Calculated properties

With DFT (PBE), we obtain for V₂Ni₂Al (space group I4/mmm) a max. atomic moment of 0.18 μB, a net magnetization of 0.08 T, an abs(P(EF)) of 38 % and a FM stabilisation energy against the most favourable competing order of 0.0 meV per magnetic atom.

With DFT (PBE), we obtain for CrNiAs (space group P4/nmm) an average volume per atom of 13.4 Å3/atom. In the lab, CrNiAs (P-62m) shows a volume of 13.09 Å³/atom (diffraction).

Calculations on Ca₂CdSb₂ (space group Pnma) with r2SCAN+rVV10 yield an average volume per atom of 29.3 Å3/atom. As measured, Ca2CdSb2 (Pnma) has a volume of 29.25 Å³/atom (120 K, diffraction).

Calculations on Rb₃AuPb₂Sn₂ (space group Pmmn) with r2SCAN+rVV10 yield a formation energy from the elements of -0.36 eV per atom.

Calculations on ordered Ta₀.₅Nb₀.₅C (space group P-6m2) with MACE-MPA-0 (machine-learned potential) yield a formation energy from the elements of -0.48 eV per atom.

With DFT (r2SCAN), we obtain for Bi₂GeTeO₈ (space group P-1) a theoretical band gap of 3.16 eV.

With PET-MAD, we obtain for BaLaScHfO₆ (space group R3) (temperature: 2400) a linear thermal expansivity α averaged over 300–2400 K in MD with a foundation potential of 12.0 10⁻⁶/K.

With RPBE, we obtain for BN (space group F-43m) (-2% biaxial strain in the (001) plane) a CBM effective mass of 0.39 m0.

Calculations on PtAlSi (space group Pnma) with DFT (r2SCAN) yield a mass per unit volume of 9.17 g/cm³, a cohesive energy per atom of 5.23 eV per atom and an electronic density of states at the Fermi level N(EF) of 0.375 per eV per atom.

With hybrid DFT (HSE06), we obtain for ZnCN₂ (space group I-42d) a theoretical band gap of 4.85 eV. In experiments on it, the band gap is 4.32 eV (indirect gap).

With Boltzmann equation in PET-MAD, on a structure that the potential relaxed and DFT didn't, we obtain for KSb (space group P2₁2₁2₁) (temperature: 300) a MLIP-BTE fraction of phonon thermal conductivity arising from intermode tunneling at room temperature of 24 %, a fraction of the scattering of heat-carrying phonons arising from four-phonon (4ph) processes at room temperature in a Boltzmann transport calculation with a machine learning interatomic potential (MLIP) of 11 % and a thermal-conductivity-weighted median phonon mean free path at room temperature from the BTE with a machine-learning interatomic potential of 9.2 nm.

Calculations on Ca(OH)Cl (space group P6₃mc) with r2SCAN+rVV10 yield a theoretical band gap of 6.11 eV.

Calculations on KMgBi (space group P4/nmm) with PET-MAD-S 1.6 (machine-learned potential) yield an average volume per atom of 33.5 Å3/atom.

Calculations on LaOHSe (space group P4/nmm) with hybrid DFT (HSE06) yield a theoretical direct band gap of 3.72 eV.

Calculations on a 2D sheet of ScBi₂SbTe₆ with DFT (PBEsol) (remark: doubtful) yield an EA of 4.03 eV.

With DFT (r2SCAN), we obtain for K₂NaNbO₄ (space group P2₁/m) a magnetic moment per atom of 0.00 μB/atom.

With PET-OMat-S (machine-learned potential), we obtain for YSc₄AlN₆ (space group P4mm) a lowest Γ-point phonon frequency excluding acoustic modes (imaginary reported as negative) of -206.3 1/cm.

Calculations on Cs₂O₂ (space group Immm) with hybrid DFT (HSE06) yield a theoretical direct band gap of 3.09 eV, a mass per unit volume of 4.62 g/cm³ and a formation energy with respect to competing phases of -78 meV per atom. When it is measured, the density is 4.74 g/cm³ (powder, X-ray density).

With WC, we obtain for MgO a theoretical minimum direct band gap of 4.614 eV. When it is measured, the band gap is 7.8 eV (direct).

With r2SCAN+rVV10, we obtain for BaUS₃ (space group Pnma) (remark: the magnetic order is undecided) a magnetic moment per atom of 0.40 μB/atom.

With PET-OMAD-S (machine-learned potential), we obtain for CdTe (under biaxial strain of -1.2% in the (001) plane) an elastic strain energy of 1.256 meV per atom and a half-trace of the in-plane stress tensor (compression negative) of -0.484 GPa.

With r2SCAN+U, we obtain for LiCoFeF₆ (space group P312) a theoretical band gap of 2.26 eV.

Calculations on ZrFe₄P₁₂ (space group Im-3) with DFT (r2SCAN) yield a mass per unit volume of 4.95 g/cm³, a formation energy with respect to competing phases of 68 meV per atom, a cohesive energy per atom of 4.28 eV per atom and an electronic density of states at the Fermi level N(EF) of 0.07 per eV per atom.

With DFT (PBEsol), we obtain for L12 HfIr₃ a theoretical band gap of 0.00 eV.